Compound, Symmetry, System, Theory, Remark, Result, measured
NaNbWO6, R3, -, r2SCAN, without LO-TO splitting, highest phonon wavenumber at q = 0 (without LO–TO splitting) 996 cm⁻¹, -
SrPd2Tl2, I4/mmm, "wavelength: 633, thickness: 10", PBEsol, -, minimum ħω_p over polarizations 4.40 eV; reflectivity at 633 nm 69 %; plasmonic quality factor −ε_1/ε_2 at 633 nm 0.95; lightness L* 81; CIELAB red–green component 4; yellowness (b*) 24, -
AlB2-type tantalum diboride, -, under 3 GPa, PBEsol, -, V/N 9.0 Å³/atom, TaB2 (P6/mmm) at ambient pressure: volume 8.90 Å³/atom (diffraction)
hollandite KCr4O8, -, -, r²SCAN+U, -, V/N 10.8 Å³/atom, -
Rb3SbS4, Cmc2_1, -, r2SCAN, -, net magnetization 0.00 μ_B/atom, -
RuAgCu2, I-4m2, -, PBEsol, -, lowest zone-centre optic mode frequency (negative when imaginary) 141.0 cm⁻¹, -
ScCo2Be, Fm-3m, -, r2SCAN, -, net magnetization 0.00 μ_B/atom, -
BaPtSi3 (1 0 0), I4mm, -, PBE, -, surface energy 0.79 J/m2, -
ordered Zr0.5Ti0.5O2 (0 1 0), Pc, d_slab = 5.0 Å, WC, -, theoretical band gap 3.25 eV, "bulk Zr0.5Ti0.5O2 (alloy, Pbcn): band gap 3.65 eV (diffuse reflectance at room temperature)"
Cs3IO5, Cmcm, -, r2SCAN, -, V/N 22.1 Å³/atom, -
CsAc2CuSe4, Cmcm, compare: mixture, PBEsol, -, GGA-PBEsol atomic volume 31.34 Å³/atom; formation energy calculated with the PBEsol functional -1.550 eV per atom, -
Te2S3Br2, C2, -, r²SCAN+D4, -, theoretical band gap 1.44 eV, -
SiO2 with the LAU topology and 6 bridging sulfur atoms, -, -, r²SCAN-D4, -, calculated density 1.91 g cm⁻³, -
rock-salt CaTe, Fm-3m, -, LDA, -, V/N 30.2 Å³/atom, volume 31.93 Å³/atom (diffraction)
EuAc2O4Cl, P4/mmm, -, r²SCAN+rVV10, -, calculated density 7.54 g cm⁻³; energy relative to competing phases 121 meV/atom; energy of cohesion 6.22 eV per atom, -
LiCuMnS2, Fdd2, transition: Néel, r²SCAN fit to orders, -, Curie-Weiss temperature from energy mapping -543 K; magnon bandwidth W from a fit to the energies of magnetic configurations 54 meV; spin-wave speed c from a spin model fitted to the energies of magnetic orderings 21.3 km s⁻¹, -